DFT results

When BiIn5 (space group C2/m) is calculated with r²SCAN, the imaginary dielectric function ε_2 (interband only) at 0.5 eV is 130, the imaginary dielectric function ε_2 (interband only) at 0.75 eV is 67, the imaginary dielectric function ε_2 (interband only) at 1 eV is 51, the imaginary dielectric function ε_2 (interband only) at 1.25 eV is 41, the imaginary dielectric function ε_2 (interband only) at 1.5 eV is 34 and the imaginary dielectric function ε_2 (interband only) at 2 eV is 25.

When BaSiO3 (space group P212121) (at 3 GPa) is calculated with PBEsol, the electron band mass is 0.42 m₀.

When holes in BaSiN2 (space group Cmce) is calculated with r2SCAN + SOC, the S (600 K, doping 1e+18 cm⁻³) is 679 uV/K, the S (600 K, doping 1e+19 cm⁻³) is 482 uV/K, the S (600 K, doping 1e+20 cm⁻³) is 293 uV/K and the S (600 K, doping 1e+21 cm⁻³) is 138 uV/K.

We ran r²SCAN on Zn17Ca2 (space group R-3m) and found that its g(E_F) is 0.31 per eV per atom.

We ran r2SCAN with HSE06 band edges on Ta on Nb's site in R-Nb2O5 (space group C2/m) and found that its unpaired electron number in the q = +3 state is 1, its unpaired electron number in the q = +2 state is 0.00 and its unpaired electron number in the q = 0 state is 0.00.

When MnAc2N4 (space group P2_1/m) is calculated with r²SCAN, the volume magnetization μ_0M is 0.10 T and the P(E_F) is 100 %.

When Ba5La3S8 (space group R-3m) is calculated with r2SCAN+rVV10, the unscreened free-electron (Drude) plasma energy is 3.60 eV, the lowest plasmon excitation energy is 1.57 eV, the extent of the optically clear region above the plasmon energy is 0.18 eV, the total solar absorptance of an opaque surface is 63 %, the fraction of daylight transmitted by a 10-nm-thick film is 91 % and the hyperbolic bandwidth is 0.00 eV.

We ran PBEsol on Ag2TlNbO4 (space group I-42m) (on the lattice of Na2TlNbO4) and found that its calculated lowest direct band-gap energy E_dir is 2.070 eV.

When Zn8Pd7(001) surface (space group Immm) is calculated with r²SCAN, the work function is 3.35 eV.

We ran r2SCAN+U and HSE06 on CrMgP2O7 (space group C2) (remark: signs depend on the cell's orientation) and found that its e34 coefficient is 0.82 C/m2 and its e36 coefficient is -0.07 C/m2.

When IrNb4Ti4 (space group I4/mmm) is calculated with r²SCAN, the abs(C_Q) for Nb is 13.7 MHz and the frequency of the uppermost Nb NQR line is 2.10 MHz.

When CeLi8S6 (space group R-3) is calculated with r2SCAN shifted to the HSE06 gap, the refractive index n (λ → ∞) is 2.17, the high-frequency dielectric constant is 4.69, the n(589 nm) is 2.32, the birefringence in the long-wavelength limit is 0.033, the Δn(589 nm) is 0.045 and the optical absorption edge at 1 μm⁻¹ (direct transitions only) is 2.86 eV.

When KBrCl2 (space group R-3m) is calculated with vdW-DF-cx (remark: without LO-TO splitting), the top zone-centre optical mode is 264 cm-1.

When C22H15Cl2O6P (space group P1) is calculated with r2SCAN+rVV10, the pressure coefficient of the band gap dE_g/dP is -74.7 meV/GPa, the calculated band-gap deformation potential dE_g/d ln V is 0.88 eV, the calculated direct-gap volume deformation potential a_V is 0.94 eV and the bulk modulus B is 11.8 GPa.

When ruthenium diselenide (space group Pa-3) is calculated with PET-OMAD-S (machine-learned potential), the cell volume per atom is 17.2 Å3/atom. Measurements on it find a volume of 17.42 Å³/atom (diffraction).

When free holes in cadmium selenide (space group P6_3mc) is calculated with r2SCAN + SOC (remark: The undoped crystal's own electrons and holes change the coefficient by 10 μV/K or more up to 10¹⁸ per cm³ at 900 K, and the second set's often at heavier doping and lower temperature too. Those values hang on the gap, and on giving electrons and holes the same relaxation time. r2SCAN usually makes a gap too narrow. HSE06 gives these bands a gap of 1.43 eV), the S (900 K, doping 1e+18 cm⁻³) is 627 uV/K, the S (900 K, doping 1e+19 cm⁻³) is 462 uV/K, the S (900 K, doping 1e+20 cm⁻³) is 269 uV/K and the S (900 K, doping 1e+21 cm⁻³) is 118 uV/K.

We ran r²SCAN on TlLiSiO4 (space group Pnma) and found that its heat of formation is -2.08 eV atom⁻¹.

We ran r²SCAN on GaCo4Mn3(100) surface (space group I4/mmm) (d_slab = 6.0 Å) and found that its work function is 4.50 eV.

We ran r2SCAN+rVV10 on UCdBr6 (space group C2/m) and found that its ⟨V_Bader⟩(Cd) is 17.0 Å³, its ⟨V_Bader⟩(U) is 19.9 Å³ and its ⟨V_Bader⟩(Br) is 38.3 Å³.

When SnRuMg2 (space group P6_3/mmc) is calculated with r²SCAN, the avg. Bader charge (Mg) is 1.51 e, the avg. Bader charge (Ru) is -2.54 e and the avg. Bader charge (Sn) is -0.47 e.

When IrRh2 (space group P-3m1) is calculated with r²SCAN, the average interband dielectric loss factor ε″ over the 800–2500 nm band is 64.

We ran r²SCAN on Al16Fe3Hf4 (space group P4/mmm) and found that its g(E_F) is 0.30 per eV per atom.

When AlIn2Ca4 (space group R-3m) is calculated with r²SCAN, the imaginary dielectric function ε_2 (interband only) at 0.5 eV is 56, the imaginary dielectric function ε_2 (interband only) at 0.75 eV is 32, the imaginary dielectric function ε_2 (interband only) at 1 eV is 30, the imaginary dielectric function ε_2 (interband only) at 1.25 eV is 34, the imaginary dielectric function ε_2 (interband only) at 1.5 eV is 22 and the imaginary dielectric function ε_2 (interband only) at 2 eV is 16.

We ran r²SCAN on Ni4Ti2HfSb4 (space group I-42m) (600 K) and found that its single-grain lattice thermal conductivity κ_l (a axis, 100 nm grain) is 2.9 W/(m·K), its b-axis lattice thermal conductivity of a single 100 nm grain is 2.9 W/(m·K) and its intragranular κ_lat along the c axis (grain size 100 nm) is 2.8 W/(m·K).

When a vacancy of Ga next to a vacancy of O in β-Ga2O3 (space group C2/m) is calculated with r²SCAN (remark: v_Ga–v_O can rearrange into a lower defect), the (0/-1) CTL above the VBM is 1.06 eV.

We ran r²SCAN on BiSnCoLa4 (space group Cmcm) and found that its number of electrons in occupied 5s states per Sn atom is 1.4, its occupied Sn 5s band centre relative to E_F is -6.81 eV, its number of electrons in occupied 5p states per Sn atom is 3.2, its occupied Sn 5p band centre relative to E_F is -1.39 eV, its number of electrons in occupied 6s states per Bi atom is 1.6 and its occupied Bi 6s band centre relative to E_F is -10.79 eV.

We ran r²SCAN on Ni4SrGe4 (space group I4/m) and found that its 450 nm reflectance is 50 %, its 550 nm reflectance is 57 %, its 633 nm reflectance is 59 % and its 650 nm reflectance is 59 %.

We ran r²SCAN on Zr on Si's site next to a vacancy of O in α-quartz SiO2 (space group P3221) (remark: Zr_Si–v_O(+2) may not be converged) and found that its (+2/0) CTL above the VBM is 2.47 eV.

We ran r²SCAN on GaTa2C (space group R3m) and found that its avg. Bader charge (Ta) is 1.29 e, its avg. Bader charge (Ga) is -0.63 e and its avg. Bader charge (C) is -1.96 e.

We ran r2SCAN with HSE06 band edges on Sb_Sn in tin(IV) selenite (space group P2_1/c) and found that its full width at half maximum of the emission band at 300 K for hole capture at charge -1 is 0.69 eV.

When Al5Ru6W (space group Cmmm) is calculated with r²SCAN, the unscreened free-electron (Drude) plasma energy is 4.56 eV, the lowest bare plasma energy over all polarisations is 4.31 eV, the total solar absorptance of an opaque surface is 49 %, the fraction of daylight transmitted by a 10-nm-thick film is 29 % and the average interband dielectric loss factor ε″ over the 800–2500 nm band is 17.

We ran r2SCAN+rVV10 on tetragonal BiOI(001) grown on cubic BaSnO3(100), coincidence cell 3 and found that its work of separation is 0.321 J m⁻², its shortest distance across the interface is 3.33 Å and its interface dipole potential step ΔV is -0.279 eV.